Calculated properties

* Cu4CoBr6F (Cm): r²SCAN+U E_f -0.55 eV per atom
* β-Si3N4 (P63/m), Si on N's site next to interstitial O: DFT-HSE06 (remark: Si_N–O_i(+3) can rearrange into a lower defect; the host may rearrange around Si_N–O_i(+3); Si_N–O_i can rearrange into a lower defect) binding energy for p-type limit, E_F = E_v (energy cost of separating the pair) 4.65 eV
* 1T-PtS2 (P-3m1), scheme: MBD-FI, parts: layers: HSE06+TS (on r²SCAN+rVV10's structures) E_exf (HSE06+TS) 22.2 meV Å⁻²
* AgZnGaTe3 (Cm), electrons: HSE06 + SOC thermopower at 900 K for a doping level of 1e+18 cm⁻³ -502 uV/K, thermopower at 900 K for a doping level of 1e+19 cm⁻³ -332 uV/K, thermopower at 900 K for a doping level of 1e+20 cm⁻³ -178 uV/K
* V3SiGe5 (C2): PET-OMat-S (machine-learned potential) aggregate shear-wave velocity V_S 3.760 km/s, Debye temperature (elastic) 507.7 K
* Ni2CuGa2 (P4/mbm): DFT-r2SCAN real dielectric function ε_1(633 nm) 3.1, Im(ε) at 633 nm 16
* Ti5Pt3 (Im-3m): TM average DOS within approximately ±0.2 eV of the Fermi level 0.956 states/eV per atom
* ordered In0.5Ga0.5N (Pmc21): DFT-r2SCAN C44 72.0 GPa, C55 67.9 GPa, C66 71.2 GPa
* Tl3PO4 (P63): DFT-r2SCAN (remark: signs depend on the cell's orientation) piezoelectric strain coefficient d14 -0.5 pC/N, piezoelectric strain coefficient d15 1.4 pC/N, piezoelectric strain coefficient d31 -2.1 pC/N, piezoelectric strain coefficient d33 -8.3 pC/N
* VRu2Pt (P4/mmm): DFT-r2SCAN 450 nm reflectance 71 %, 550 nm reflectance 72 %, 633 nm reflectance 69 %, 650 nm reflectance 68 %
* hexagonal La2O3 (P-3m1), La-site Ta: r²SCAN with HSE06 band edges (remark: further charges may be stable) no. of unpaired electrons for defect charge +2 0.00, no. of unpaired electrons for defect charge +1 1, no. of unpaired electrons for defect charge 0 0.00, no. of unpaired electrons for defect charge -3 1, no. of unpaired electrons for defect charge -4 0.00
* CaTi2O4 (Cmcm): DFT-HSE06 average volume per atom 10.9 A^3/atom [expt.: volume = 10.87 Å³/atom (diffraction)]